orthorhombic Ce₃B₂N₄ (space group Immm, orthorhombic) / PBE / bulk modulus: 150 GPa
tetragonal TaRuAgAl (space group I-4m2, tetragonal) / PET-OMat-S (machine-learned potential) / lowest optical phonon at the zone centre (negative if imaginary): 74.89 cm⁻¹
BeCO3 (space group P1) / r2SCAN+rVV10 / calculated least direct gap: 6.11 eV
three-coordinate oxygen vacancy neighboring titanium and niobium in ZrO₂ at a relative chemical potential Δμ(O) of −4 eV / HSE06 / depth of the first electron: 2.41 eV / relaxation energy of the first electron: 0.914 eV / optical depth of the first electron: 3.33 eV / correlation energy U: 0.391 eV / binding energy: 0.105 eV
monoclinic Li₄VO₄F (space group Cc, monoclinic) / r2SCAN / density: 2.59 g/cm³ / energy above competing phases: 8 meV/atom / cohesive energy: 4.99 eV/atom
D022 NbGa₃, +1.5% biaxial strain in the (001) plane / PBEsol / volume: 15.8 Å³/atom; vs lab value: unstrained NbGa3 (I4/mmm): volume 15.69 Å³/atom (diffraction)
Mg5Si2Te (space group P4/nmm) / r2SCAN+rVV10 / shear modulus: 29 GPa / Young's modulus: 67 GPa
tetragonal Li₃PtH₃ (space group P4/mmm, tetragonal) / r2SCAN / volume: 9.5 Å³/atom